Calculations on CdAl4P4Te (R3m, #160) (in the unit cell of CdAl4P4Se) with PBE0-1/3 yield a calculated direct gap Eg,dir of 2.978 eV.
With HSE06, we obtain for In3AlP3As (Amm2, #38) (-1.2% equibiaxial strain in (010)) a calculated direct gap Eg,dir of 1.636 eV.
With HSE06, we obtain for Ge2Si (I-4m2, #119) (strained +1.5% in shear between [001] and [110]) a calculated direct gap Eg,dir of 1.024 eV.
With DD-RSH-CAM, we obtain for GaAl4PAs4 (R3m, #160) a calculated direct gap Eg,dir of 2.452 eV.
Calculations on the (10-10) face of Pb4S2SeTe (R-3m, #166) (3.7 Å thick film) with HSE12 yield a calculated direct gap Eg,dir of 1.258 eV.
With r2SCAN, we obtain for antiferrodistortive STO (+1.5% equibiaxial strain in (110)) a calculated direct gap Eg,dir of 2.235 eV. Experimentally, unstrained SrTiO3 (perovskite, I4/mcm) has a band gap of 3.26 eV (single crystal, 3 K, optical absorption).
Calculations on CsLaS2 (P6_3/mmc, #194) (in the unit cell of CsTbS2) with HISS yield a calculated direct gap Eg,dir of 3.638 eV.
Calculations on K5PS (P4/mmm, #123) with DD-RSH-CAM yield a calculated direct gap Eg,dir of 1.575 eV.